Calculated properties

When KOH·2H2O in Imma is calculated with r2SCAN+rVV10, the magnetic moment is 0.00 μB per atom. When Al2NP in P3m1 is calculated with LDA, the lowest optical phonon at the zone centre (negative if imaginary) is 147.2 cm⁻¹. When NiBaTeO6 in P312 (no spin) is calculated with r2SCAN+rVV10, the volume is 14.2 Å³ per atom. We ran r2SCAN+rVV10 on BaPH in P21/m and found that its magnetic moment is 0.00 μB per atom. When VO2 in I41/amd (no spin) is calculated with r²SCAN, the density is 4.38 g/cm³, the cohesive energy is 5.94 eV/atom and the states at Fermi level is 1.281 per eV per atom. Experiment gives VO2 (P21/c) a density of 4.65 g/cm³ (specific gravity) and a cohesive energy of 5.96 eV per atom (heats of formation). We ran PBE on zincblende CdSe (at 1.5 GPa) and found that its volume is 28.8 Å³ per atom. In the lab, CdSe (P63mc) at ambient pressure shows a volume of 28.05 Å³/atom (diffraction). We ran r2SCAN+rVV10 on the (210) face of PdYSb in F-43m and found that its surface energy is 1.46 J/m². We ran r²SCAN on RuNbSb half-Heusler and found that its magnetic moment is 0.00 μB per atom. We ran PET-OMAD-S (machine-learned potential) on SnSi7 in R3m and found that its bulk modulus is 78 GPa. When ordered KMg0.5Zn0.5F3 in Fm-3m is calculated with WC, the volume is 13.2 Å³ per atom. We ran r²SCAN on the (010) face of SnBa in Cmcm and found that its surface energy is 0.30 J/m². When CrBi2O6 in I-42m is calculated with r2SCAN+rVV10, the density is 7.12 g/cm³ and the cohesive energy is 4.43 eV/atom. When NbKO3 in Pnma is calculated with r²SCAN, the volume is 13.0 Å³ per atom. As measured, NbKO3 (P4mm) has a volume of 12.98 Å³/atom (diffraction). We ran PBEsol on Mg3As2 in C2/m and found that its elastic Debye temperature is 326.4 K. When SnAgSr in P63/mmc is calculated with r²SCAN, the volume is 28.9 Å³ per atom. When Au5Sr in P6/mmm (-0.75% uniaxial strain along [0001]) is calculated with LDA (remark: without LO-TO splitting), the highest zone-center phonon is 207 cm⁻¹.